cubic K2SiF6, +0.8% axial strain in the [001] direction by PBE+D3 (remark: doubtful) => hole effective mass (harmonic mean over directions) 5.365 mₑ
Na4IF3 in Pm-3m by GGA-PBEsol => hole effective mass (harmonic mean over directions) 1.414 mₑ, VRH shear modulus G 15.69 GPa, polycrystalline Young's modulus (Hill) 39.48 GPa, ω_max(Γ) of the simulation cell 355.3 cm^-1, polycrystalline Poisson's ratio ν (Hill average) 0.258, speed of sound (longitudinal, polycrystalline) 4.080 km/s
layered LiCoO2 in R-3m by GGA-PBEsol => hole effective mass (harmonic mean over directions) 3.769 mₑ, VRH shear modulus G 92.12 GPa, polycrystalline Young's modulus (Hill) 232.0 GPa, C11 370.1 GPa, C12 113.9 GPa, C13 76.25 GPa; vs experiment: shear modulus = 80 GPa (pulse-echo ultrasound), Young's modulus = 198 GPa (pulse-echo ultrasound)
rock-salt MgS, (001) biaxial strain, ε_∥ = +2%, ε_⊥ = 0 by PBE+D3(BJ) (remark: doubtful) => hole effective mass (harmonic mean over directions) 0.497 mₑ
CdZn2Se2Te in P3m1 by GGA-PBEsol => hole effective mass (harmonic mean over directions) 0.172 mₑ, VRH shear modulus G 21.26 GPa, polycrystalline Young's modulus (Hill) 56.44 GPa, C11 87.09 GPa, C12 38.75 GPa
Al4As3Sb in I-42m by MS2 => hole effective mass (harmonic mean over directions) 0.268 mₑ
ZnHgS2 (zinc mercury sulfide) in P3m1 by LDA => hole effective mass (harmonic mean over directions) 0.174 mₑ
antifluorite Rb2S in Fm-3m, at 6 GPa by LDA (remark: doubtful) => hole effective mass (harmonic mean over directions) 1.708 mₑ
Li2TaNbO6 in R3, +2.4% biaxial strain in the (0001) plane, other dimensions held by LDA => hole effective mass (harmonic mean over directions) 2.007 mₑ
InScN2 (indium scandium nitride) in P-4m2, fixed InGaN2 cell by PW91+SOC => hole effective mass (harmonic mean over directions) 0.978 mₑ
Ga2Al4PAs5 in P3m1 by PBEsol+D3(BJ) => hole effective mass (harmonic mean over directions) 0.229 mₑ
BaCu2Se2 in I4/mmm, -1% biaxial strain in the (001) plane by r²SCAN+SOC => hole effective mass (harmonic mean over directions) 0.337 mₑ
RbAg3Br4 in Pm-3m by LDA (remark: doubtful: the gap is so narrow that the bands may be inverted) => hole effective mass (harmonic mean over directions) 0.659 mₑ
NaSbF6 in Fm-3m, under uniaxial strain of +3% in the [111] direction, other dimensions fixed by TPSS (remark: doubtful) => hole effective mass (harmonic mean over directions) 6.019 mₑ
Cd2SSe in P-4m2, -1% axial strain in the [001] direction by AM05 => hole effective mass (harmonic mean over directions) 0.203 mₑ, E_strain 0.363 meV atom⁻¹, stress along the uniaxial loading direction (positive for tension) -0.302 GPa
InGaAl6P6As2 in Cm by GGA-PBEsol => hole effective mass (harmonic mean over directions) 0.268 mₑ, mixing enthalpy with respect to R3m GaAl3P3As and R3m InAl3P3As -1.484 meV atom⁻¹
InPS4 in I-4 by RPBE => hole effective mass (harmonic mean over directions) 0.834 mₑ
Cs2HgCl4 in P21, +1.6% biaxial strain in the (010) plane by PBEsol+D3(BJ) (remark: doubtful: it relaxed to a cell whose proportions differ from the given one's by over 8%) => hole effective mass (harmonic mean over directions) 0.980 mₑ, E_strain 1.708 meV atom⁻¹, mean in-plane stress σ_∥ (positive = tensile) 0.510 GPa
Zr3Si3N8 in R3 by TPSS => hole effective mass (harmonic mean over directions) 1.971 mₑ
beta-Si3N4, -3% axial strain in the [1-100] direction by GGA-PBE => hole effective mass (harmonic mean over directions) 1.016 mₑ, E_strain 9.221 meV atom⁻¹, stress along the uniaxial loading direction (positive for tension) -9.030 GPa
GeSi3 in P3m1 by GFN1-xTB (tight binding) => hole effective mass (harmonic mean over directions) 0.320 mₑ
TiSiC2 in P3m1, under uniaxial strain of +2.25% in the [11-20] direction, other dimensions fixed by GGA-PBEsol => hole effective mass (harmonic mean over directions) 0.347 mₑ, E_strain 5.800 meV atom⁻¹, stress along the uniaxial loading direction (positive for tension) 7.344 GPa
3C-GaP, under an applied pressure of 2 GPa by GGA-PBEsol => hole effective mass (harmonic mean over directions) 0.214 mₑ, VRH shear modulus G 54.46 GPa, polycrystalline Young's modulus (Hill) 137.0 GPa, C11 144.3 GPa, C12 69.18 GPa; vs experiment: GaP (F-43m) at ambient pressure: hole mass = 0.6 m_e (weighted average), shear modulus = 55.3 GPa (isotropic average of measured elastic constants), Young's modulus = 142 GPa, C11 = 141.2 GPa (single crystal, 300 K), C12 = 62.53 GPa (single crystal, 300 K)
cubic CsPbBr3 in Pm-3m by r²SCAN => hole effective mass (harmonic mean over directions) 0.174 mₑ; vs experiment: CsPbBr3 (Pnma): hole mass = 0.26 m_e (angle-resolved photoelectron spectroscopy)
cubic K3Bi by LDA (remark: doubtful) => hole effective mass (harmonic mean over directions) 0.222 mₑ
H2SeO3 in P1 by rev-vdW-DF2 (remark: doubtful) => hole effective mass (harmonic mean over directions) 2.923 mₑ
MgZn5O6 (magnesium zinc oxide) in Cm, under uniaxial strain of +2.4% in the [100] direction, other dimensions fixed by GGA-PBE => hole effective mass (harmonic mean over directions) 0.567 mₑ, E_strain 3.101 meV atom⁻¹, stress along the uniaxial loading direction (positive for tension) 4.350 GPa
B1 NaF by revPBE (remark: doubtful) => hole effective mass (harmonic mean over directions) 2.775 mₑ
Tl2CO3 in C2/m by GGA-PBEsol => hole effective mass (harmonic mean over directions) 2.101 mₑ
Li2PtCl6 in Fm-3m by SCAN => hole effective mass (harmonic mean over directions) 2.109 mₑ
c-BAs, biaxial ε_∥ = -3%, (001) plane by GGA-PBEsol => hole effective mass (harmonic mean over directions) 0.223 mₑ, E_strain 25.60 meV atom⁻¹, mean in-plane stress σ_∥ (positive = tensile) -10.46 GPa
inverse perovskite K3AuO, biaxial ε_∥ = -1%, (001) plane by r²SCAN (remark: doubtful) => hole effective mass (harmonic mean over directions) 1.991 mₑ